Calculated properties

Calculations on LaMgAlS4 (Ama2) with r2SCAN yield a density of 3.29 g/cm³ and a cohesive energy per atom of 4.83 eV/atom.

With r2SCAN, we obtain for PtRh (P-3m1) a lowest Γ-point phonon frequency excluding acoustic modes (imaginary reported as negative) of 34.78 1/cm.

With r2SCAN, we obtain for YNi4Si2 (P42/mnm) a density of 6.81 g/cm³, an energy relative to competing phases of 48 meV/atom, a cohesive energy per atom of 5.23 eV/atom and a density of states at the Fermi level of 0.78 per eV per atom.

Calculations on calcium silicide (CaSi2) (I4/mmm, No. 139) with PBEsol yield a lowest Γ-point phonon frequency excluding acoustic modes (imaginary reported as negative) of 177.2 1/cm.

Calculations on CsBr2F (Pmc21) with r2SCAN yield an E_form of -1.5 eV/atom.

Calculations on In2O3 (Pbcn) with r²SCAN+rVV10 yield a density of 7.54 g/cm³, an energy relative to competing phases of 29 meV/atom and a cohesive energy per atom of 4.65 eV/atom. Experiment gives In2O3 (Ia-3) a cohesive energy of 4.46 eV per atom (heats of formation). Experiment gives In2O3 (cubic, Tl2O3 type, Ia-3) a density of 7.143 g/cm³.

Calculations on TaMo2O6 (P42nm) with r²SCAN+U yield a largest altermagnetic band splitting of 0.33 eV, a mean altermagnetic band splitting of 0.077 eV and an energy by which the lowest altermagnetic ordering is favored over its best non-AM competitor of 1.9 meV per magnetic atom.

With r²SCAN+rVV10, we obtain for silver mercury oxide (Ag2HgO2) (C2/c, No. 15) (spin-unpolarized) an E_form of -0.2 eV/atom.

Calculations on MgVPt2 intermetallic (P4/mmm, No. 123) with r2SCAN yield a density of 12.90 g/cm³, an energy relative to competing phases of 42 meV/atom, a cohesive energy per atom of 5.19 eV/atom and a density of states at the Fermi level of 0.41 per eV per atom.

Calculations on BaSi2 (P-3m1) (on the lattice of CaSi2) with PBEsol yield a mean density of states in a window of roughly ±0.2 eV centred on EF of 0.350 states/eV per atom, a mean Fermi velocity ⟨vF⟩ of 5.990 10⁵ m/s, a Drude plasma energy ħω_p averaged over directions of 4.499 eV, a bare c-axis plasma frequency ωp,c of 3.701 eV, a direction-averaged ρλ of 17.56 10⁻¹⁶ Ω m² and a resistivity–mean free path product in the basal plane of 15.57 10⁻¹⁶ Ω m².

Calculations on BN (F-43m) (-2% biaxial strain in the (001) plane) with PBE yield a total (electronic + ionic) dielectric constant of 7. Measurements on unstrained BN (F-43m) find a static permittivity of 6.8.

Calculations on WReO6 (Fm-3m) with r2SCAN yield a density of 7.22 g/cm³, an energy relative to competing phases of 23 meV/atom, a cohesive energy per atom of 6.09 eV/atom and a density of states at the Fermi level of 0.16 per eV per atom.

Calculations on NbMo3 intermetallic (P2/m, No. 10) with SevenNet-l3i5 (machine-learned potential) yield a lowest Γ-point phonon frequency excluding acoustic modes (imaginary reported as negative) of 120.0 1/cm.

Calculations on the thortveitite-type Sc2Si2O7(110) surface (15.2 Å slab) with r2SCAN yield a surface electron affinity of 2.8 eV.

With r²SCAN+rVV10, we obtain for Ti7C4O4 (P-3m1, No. 164) a density of 4.80 g/cm³, an energy relative to competing phases of 94 meV/atom, a cohesive energy per atom of 7.06 eV/atom and a density of states at the Fermi level of 0.41 per eV per atom.

With r2SCAN, we obtain for Ca2Rb2Si3O9 (Pc, No. 7) a net spin moment of 0.0 μ_B/atom.

Calculations on rhombohedral Sb with RPBE (remark: doubtful) yield a mean density of states in a window of roughly ±0.4 eV centred on EF of 0.158 states/eV per atom.

Calculations on scandium lead carbide (Sc3PbC) (Pm-3m, No. 221) with LDA yield a volume of 18 Å^3/atom.

Calculations on GeSe (Pnma) (on the lattice of GeS) with rSCAN (remark: doubtful: the gap is so narrow that the bands may be inverted) yield an electron effective mass of 0.16 m₀.

With r2SCAN, we obtain for Pt2InSb (P-3m1) an E_form of -0.6 eV/atom.

With PBEsol, we obtain for LiGa2 intermetallic (Fm-3m, No. 225) a mean density of states in a window of roughly ±0.2 eV centred on EF of 0.362 states/eV per atom, a mean Fermi velocity ⟨vF⟩ of 12.02 10⁵ m/s, a polycrystalline shear modulus in the Voigt-Reuss-Hill approximation of 8.57 GPa, an E_VRH of 24.04 GPa, a single-crystal elastic constant C11 of 50.32 GPa and a single-crystal elastic constant C12 of 36.85 GPa.

Calculations on GaInBP3 (P3m1) with PBE (remark: doubtful: the gap is so narrow that the bands may be inverted) yield a directionally averaged hole effective mass (harmonic mean) of 0.203 m₀.

Calculations on the (10-11) surface of Mg2Cu3Zn (R-3m) with PET-MAD (on structures that it relaxed, not DFT) yield a dissociative adsorption barrier of gas-phase NH3 (MLIP, on MLIP-relaxed structures) of 0.26 eV and an energy barrier for NH3(ads) dissociation from a machine learning force field (MLFF), with structures optimised by the same model of 1.13 eV.

With r²SCAN with independent particles and HSE06's gap, where absorption reaches 1 per μm, we obtain for Sr2LiNCl2 (P-3m1, No. 164) an absorption onset (α = 1 μm⁻¹) of 3.23 eV.